According to r2SCAN meta-GGA, Sr on Hf's site next to a vacancy of O in HfZrO4 [Pc] (an ordered alloy) has a binding energy of the complex (positive if bound) for Sr_Hf′′ + v_O^•• → (Sr_Hf–v_O)^× of 1.81 eV, a binding energy of the complex (positive if bound) for Sr_Hf′′ + v_O^• → (Sr_Hf–v_O)′ of 1.34 eV, a binding energy of the complex (positive if bound) for Sr_Hf′′ + v_O^× → (Sr_Hf–v_O)′′ of 0.41 eV and a binding energy of the complex (positive if bound) for Sr_Hf′′ + v_O′′ → (Sr_Hf–v_O)′′′′ of 0.05 eV.
At the r2SCAN+rVV10 level, Ca2YAgSe4 [P2/m] shows a stiffness coefficient c11 of 107 GPa, a stiffness coefficient c12 of 35.6 GPa, a stiffness coefficient c13 of 45.0 GPa, a stiffness coefficient c22 of 109 GPa, a stiffness coefficient c23 of 40.6 GPa and a stiffness coefficient c33 of 90.8 GPa.
According to r2SCAN meta-GGA, monoclinic Ti4Ni2Pt3 [No. 12] has a largest on-site spin moment (sphere-integrated) of 0.58 μB.
At the r2SCAN meta-GGA level, Bi4Ti3O12 [Aea2] shows a calculated rate of change of the minimum vertical gap with the natural logarithm of volume of 0.41 eV and an incompressibility K of 82.7 GPa.
According to r2SCAN meta-GGA, monoclinic Sr2SiS8O28 [No. 14] has a B/G ratio of 1.60, a longitudinal sound velocity vL of 4.01 km/s, a shear sound velocity of 2.34 km/s, an average sound velocity of 2.60 km/s, a Debye temperature of 319 K and a minimum lattice thermal conductivity of 0.82 W m⁻¹ K⁻¹.
At the HSE06 hybrid DFT level, bismuth at the selenium position (next to 1 Ca, 4 Mg and 1 Mn) in orthorhombic CaMg2MnSe4 [No. 69] (1 in 16) shows a calculated widest gap in the density of states around EF of 0.580 eV, a calculated E_LUMO − E_HOMO of 0.390 eV, a total magnetization of the cell of 1 μB and a maximum local spin moment of 4.582 μB.
According to r2SCAN+U+rVV10 shifted to the HSE06 gap, tetragonal Rb2MnI5 [No. 107] has a refractive index n (λ → ∞) of 3.44, a high-frequency relative permittivity of 11.8, an index of refraction at 589 nm of 1.40, an optical birefringence (λ → ∞) of 1.718, a birefringence Δn at 589 nm of 0.520 and a direct absorption edge (α = 1 μm⁻¹) of 0.44 eV.
At the r2SCAN+rVV10 level, amorphous Sb23Te67Se10 (remark: a learned potential made the glass; this method failed its lab check; its conductivities tend to be low) shows a 100 K thermal conductivity by the Allen-Feldman (AF) method of 0.149 W m⁻¹ K⁻¹, a 150 K thermal conductivity by the Allen-Feldman (AF) method of 0.155 W m⁻¹ K⁻¹, a 200 K thermal conductivity by the Allen-Feldman (AF) method of 0.157 W m⁻¹ K⁻¹, a 250 K thermal conductivity by the Allen-Feldman (AF) method of 0.158 W m⁻¹ K⁻¹, a 400 K thermal conductivity by the Allen-Feldman (AF) method of 0.159 W m⁻¹ K⁻¹ and a 500 K thermal conductivity by the Allen-Feldman (AF) method of 0.159 W m⁻¹ K⁻¹.
According to r2SCAN+U, rhombohedral Ca3ZnMnO6 [No. 167] has an energy separation to the next valence band of the same spin of 0.00 eV.
According to r2SCAN+SOC, LiAgCeCl6 [P-31c] has a spin-orbit-induced spin splitting in the valence band of 0.00 meV, a valence-band spin-splitting strength αv of 0.00 eV Å, a spin splitting ΔCB of 0.00 meV and a k-linear conduction-band spin-splitting coefficient of 0.00 eV Å.
At the HISS level, tetragonal LaScGa2 [No. 123] (-0.5% uniaxial strain along [001]) shows a lowest zone-centre optic mode frequency (negative when imaginary) of 86.70 cm⁻¹.
According to r2SCAN+rVV10, Pbca PdSe2(001) on P3121 Te(10-10) has a W_sep of 0.38 J/m^2, a shortest nearest-neighbor distance across the interface of 3.32 Å and an interface dipole of 0.05 eV.
According to HSE06 hybrid DFT, SrGa2Te4 [I422] has a calculated electronic band gap of 0.9 eV. Measurements on SrGa2Te4 (I4/mcm) find a band gap of 0.93 eV (powder, 295 K, diffuse reflectance).
According to r2SCAN meta-GGA, AgAlSiS4 [C2] has a harmonic mean of the directional hole effective masses of 1.254 m_0.
According to HSE06 hybrid DFT, monoclinic RaSr2Mn2Si4O14 [No. 5] has a calculated electronic band gap of 3.5 eV.
At the r2SCAN meta-GGA level, CsLi2Bi [Pmmn] shows a calculated density of 4.371 g/cc, an average distance from each atom to its closest neighbor of 3.077 Å, a cell parameter a of 4.916 Å, a b lattice parameter of 7.659 Å, a c lattice constant of 7.179 Å and a Li-site bond length averaged over the 6 nearest neighbours of 2.874 Å.
At the r2SCAN meta-GGA level, tetragonal MnPt5Sb [No. 123] shows a free-carrier plasma frequency of 4.91 eV, a root mean square (RMS) electron velocity on the Fermi surface of 6.11 ×10⁵ m/s, a product of resistivity and mean free path of 14.1 ×10⁻¹⁶ Ω m² and a degree of transport spin polarisation of 43 %.
At the r2SCAN+rVV10 level, a 2D form of rhombohedral bismuth(III) telluride (2 layers) shows a surface electron affinity χ of 4.4 eV. Experiment gives Bi2Te3 (R-3m) a surface electron affinity of 5.2 eV.
According to r2SCAN+rVV10, orthorhombic Ag3TaTe2Se2 [No. 35] has a dNN(Ta–Se) of 2.45 Å, a dNN(Ag–Se) of 2.61 Å and a dNN(Ag–Te) of 2.71 Å.
At the PET-OMat-S (machine-learned potential) level, trigonal AgZr [No. 164] shows a volume per atom of 21 A^3/atom. In experiments on AgZr (P4/nmm), the volume is 19.85 Å³/atom (diffraction).
At the r2SCAN meta-GGA level, monoclinic RbOsO4F [No. 12] shows an electron effective mass mn* (density of states) of 20 m_0, a Nc at 300 K of 2.2e+21 cm⁻³, an energy separation to the next conduction band of 0.00 eV, a valence band DOS mass of 28 m_0, an effective density of states at the valence band edge at 300 K of 3.7e+21 cm⁻³ and a splitting of the top two valence bands of 0.01 eV.
According to DFT (PBEsol), cubic BaOsO3 [No. 221] has a volume per atom of 13 A^3/atom.
According to r2SCAN meta-GGA, Fe2Ni5Rh5 [C2/m] has a saturation magnetization of 1.14 T and a DOS spin polarization at EF of -29 %.
According to r2SCAN meta-GGA, tetragonal Mn3Pd5 [No. 123] has a bulk modulus B0 of 150 GPa.